First-principles data

BaIrSiO6 (space group P312), ε_[11-20] = +2%, uniaxial / GGA-PBEsol (remark: doubtful; without LO-TO splitting) / ω_max(Γ) 733 cm^-1
Li2CoSnS4 (space group Pc) / r²SCAN (remark: without LO-TO splitting) / ω_max(Γ) 380 cm^-1
SbSeI (space group Pnma) / r²SCAN+rVV10, harmonic (remark: without LO-TO splitting) / ω_max(Γ) 218 cm^-1; vs measured: SbSeI (Pnma): highest zone-centre phonon = 207 cm⁻¹ (film, Raman)
Li2HgPbO4 (space group I-42m) / GGA-PBEsol (remark: without LO-TO splitting) / ω_max(Γ) 531 cm^-1
Ag2CdPbS2Se2 (space group Fmm2), [100]–[010] shear strain: +1.2% / GGA-PBEsol (remark: without LO-TO splitting) / ω_max(Γ) 265 cm^-1
Na4HgP2 (space group R-3m) / GGA-PBEsol (remark: without LO-TO splitting) / ω_max(Γ) 339 cm^-1; vs measured: highest zone-centre phonon = 350 cm⁻¹ (powder, far-infrared absorption)
Fe3Au5CoNi (space group Pm) / PET-OMat-S (machine-learned potential) (remark: without LO-TO splitting) / ω_max(Γ) 206 cm^-1
L12 TiNi3 (space group Pm-3m) / r²SCAN (remark: without LO-TO splitting) / ω_max(Γ) 279 cm^-1
Sr2ZnO3 (space group Pnma) / r²SCAN (remark: without LO-TO splitting) / ω_max(Γ) 530 cm^-1
Zr3IrNi3Si5 (space group R3m) / MACE-MPA-0 (machine-learned potential) (remark: without LO-TO splitting) / ω_max(Γ) 310 cm^-1
Ba3ZnSi2 (space group P21/c) / r²SCAN (remark: without LO-TO splitting) / ω_max(Γ) 372 cm^-1
KNaCdS2 (space group P2/c) / GGA-PBEsol (remark: without LO-TO splitting) / ω_max(Γ) 325 cm^-1